Calculated properties

We ran r2SCAN on BaRuGa3 (Pm-3m) and found that its energy above hull is 0.0 meV/atom, its cohesive energy is 3.90 eV/atom, its states at Fermi level is 0.56 per eV per atom, its unenhanced Sommerfeld coefficient is 6.60 mJ/(mol K²) and its density is 6.58 g/cm³.

When Al3Cu2Ni (P4/mmm, no. 123) is calculated with r2SCAN, the energy above hull is 38 meV/atom, the cohesive energy is 4.25 eV/atom, the states at Fermi level is 0.20 per eV per atom, the unenhanced Sommerfeld coefficient is 2.82 mJ/(mol K²) and the density is 5.92 g/cm³.

We ran r2SCAN+DMFT at 600 K with a fixed double counting on Ni8Pd (I4/mmm, no. 139) and found that its magnetic ions' share of the states at the poorer edge of the gap by DMFT, taken as 0 if there is no gap or a wide band sets it is 0.00 % and its electronic heat capacity coefficient by DMFT is 148.5 mJ/(mol K²).

We ran r2SCAN+rVV10 on SrHI (P4/nmm) and found that its isochoric heat capacity (50 K) is 29.4 J/(mol K), its isochoric heat capacity (100 K) is 42.6 J/(mol K), its isochoric heat capacity (200 K) is 50.1 J/(mol K), its isochoric heat capacity (298 K) is 56.4 J/(mol K), its isochoric heat capacity (600 K) is 67.5 J/(mol K) and its isochoric heat capacity (1000 K) is 72.0 J/(mol K).

We ran r2SCAN on EuO6ReSr2 (C2/m, no. 12) and found that its energy above hull is 15 meV/atom, its cohesive energy is 5.77 eV/atom, its states at Fermi level is 0.51 per eV per atom, its unenhanced Sommerfeld coefficient is 12.1 mJ/(mol K²), its density is 7.04 g/cm³ and its formation energy with spin-orbit coupling is -2.732 eV/atom.

When Mo2Ir2PtB5 (Imm2) is calculated with r2SCAN, the energy above hull is 17 meV/atom, the cohesive energy is 6.59 eV/atom, the states at Fermi level is 0.41 per eV per atom, the unenhanced Sommerfeld coefficient is 9.6 mJ/(mol K²), the density is 12.77 g/cm³ and the formation energy with spin-orbit coupling is -0.370 eV/atom.

When Ga4Zr5 (P63/mcm, no. 193) is calculated with r2SCAN, the energy above hull is 49 meV/atom, the cohesive energy is 5.04 eV/atom, the states at Fermi level is 0.85 per eV per atom, the unenhanced Sommerfeld coefficient is 18.09 mJ/(mol K²) and the density is 6.97 g/cm³.

When AsSc5Sn2 (I4/mcm, no. 140) is calculated with r2SCAN, the energy above hull is 182 meV/atom, the cohesive energy is 4.43 eV/atom, the states at Fermi level is 0.79 per eV per atom, the unenhanced Sommerfeld coefficient is 14.80 mJ/(mol K²), the density is 4.99 g/cm³ and the formation energy with spin-orbit coupling is -0.735 eV/atom.

We ran PBEsol+DMFT on As2BaCo6 (P4/mmm, no. 123) and found that its electronic heat capacity coefficient γ is 120.69 mJ/(mol K²).

When CaZn (Cmcm, no. 63) is calculated with r2SCAN, the isochoric heat capacity (50 K) is 20.8 J/(mol K), the isochoric heat capacity (100 K) is 38.4 J/(mol K), the isochoric heat capacity (200 K) is 46.6 J/(mol K), the isochoric heat capacity (298 K) is 48.4 J/(mol K), the isochoric heat capacity (600 K) is 49.4 J/(mol K) and the isochoric heat capacity (1000 K) is 49.8 J/(mol K).

When TaMo3 (P4/mmm) is calculated with PBEsol, the lowest optical phonon at the zone centre (negative if imaginary) is 130.1 cm⁻¹, the mean linear thermal expansion coefficient at 300 K is 4.946 10⁻⁶/K, the thermal expansion coefficient across the c axis at 300 K is 4.637 10⁻⁶/K, the thermal expansion coefficient along the c axis at 300 K is 5.565 10⁻⁶/K, the mean Grüneisen parameter at 300 K is 1.588 and the heat capacity at constant pressure at 300 K is 94.92 J/(mol K).

We ran r2SCAN on YZn5Zr4 (P4/mmm, no. 123) and found that its energy above hull is 16 meV/atom, its cohesive energy is 3.74 eV/atom, its states at Fermi level is 0.43 per eV per atom, its unenhanced Sommerfeld coefficient is 10.1 mJ/(mol K²) and its density is 6.79 g/cm³.

We ran PBEsol+DMFT at 600 K with a fixed double counting on Pd3Si (Pm-3m, no. 221) and found that its magnetic ions' share of the states at the poorer edge of the gap by DMFT, taken as 0 if there is no gap or a wide band sets it is 0.00 % and its electronic heat capacity coefficient by DMFT is 1.484 mJ/(mol K²).

When ZrGa2-type Al2Ti is calculated with PBEsol+DMFT, the electronic heat capacity coefficient γ is 3.165 mJ/(mol K²).

We ran r2SCAN on CeRh2Si (Cmcm, no. 63) and found that its energy above hull is 0.0 meV/atom, its cohesive energy is 5.94 eV/atom, its states at Fermi level is 0.98 per eV per atom, its unenhanced Sommerfeld coefficient is 9.24 mJ/(mol K²) and its density is 8.51 g/cm³.

We ran r2SCAN+rVV10 on ordered La2AsTe0.5Se0.5 (P2/m, no. 10) and found that its energy above hull is 13 meV/atom, its cohesive energy is 5.53 eV/atom, its states at Fermi level is 0.41 per eV per atom, its unenhanced Sommerfeld coefficient is 3.84 mJ/(mol K²), its density is 6.27 g/cm³ and its formation energy with spin-orbit coupling is -1.995 eV/atom.

We ran r2SCAN on LaAu4Sn6 (I-42m) and found that its energy above hull is 85 meV/atom, its cohesive energy is 3.65 eV/atom, its states at Fermi level is 0.48 per eV per atom, its unenhanced Sommerfeld coefficient is 12.4 mJ/(mol K²), its density is 9.60 g/cm³ and its formation energy with spin-orbit coupling is -0.284 eV/atom.

We ran r2SCAN+U on Co3F4O2 (P-1, no. 2) and found that its energy above hull is 95 meV/atom, its states at Fermi level is 0.04 per eV per atom, its unenhanced Sommerfeld coefficient is 0.99 mJ/(mol K²) and its density is 4.85 g/cm³.

When ordered Ba0.5Ca0.5Mo2O4 (Amm2, no. 38) (+1.2% uniaxial strain parallel to [001]) is calculated with PBEsol+DMFT, the electronic heat capacity coefficient γ is 7.735 mJ/(mol K²).

When beta-Y2Si2O7 (C2/m) is calculated with r2SCAN, the mean linear thermal expansion coefficient at 300 K is 1.267 10⁻⁶/K, the mean Grüneisen parameter at 300 K is 0.255, the heat capacity at constant pressure at 300 K is 187.7 J/(mol K) and the entropy at 298.15 K is 181.5 J/(mol K). When it is measured, the linear thermal expansion coefficient is 4.73 10⁻⁶/K (powder, 298.15 to 1773.15 K, high-temperature X-ray diffraction).

We ran PBEsol+DMFT on AgCoP (F-43m) and found that its electronic heat capacity coefficient γ is 16.323 mJ/(mol K²).

When TiW (P21/m, no. 11) is calculated with r2SCAN, the energy above hull is 90 meV/atom, the cohesive energy is 6.29 eV/atom, the states at Fermi level is 1.30 per eV per atom, the unenhanced Sommerfeld coefficient is 6.12 mJ/(mol K²), the density is 11.93 g/cm³ and the formation energy with spin-orbit coupling is 0.046 eV/atom.

We ran r2SCAN on AsBiP2Zr4 (P-6m2, no. 187) and found that its energy above hull is 5 meV/atom, its cohesive energy is 5.64 eV/atom, its states at Fermi level is 0.24 per eV per atom, its unenhanced Sommerfeld coefficient is 4.56 mJ/(mol K²), its density is 7.13 g/cm³ and its formation energy with spin-orbit coupling is -1.300 eV/atom.

We ran r2SCAN on BaCa3Mg (Pm-3m, no. 221) and found that its energy above hull is 77 meV/atom, its cohesive energy is 1.96 eV/atom, its states at Fermi level is 0.98 per eV per atom, its unenhanced Sommerfeld coefficient is 11.60 mJ/(mol K²) and its density is 2.21 g/cm³.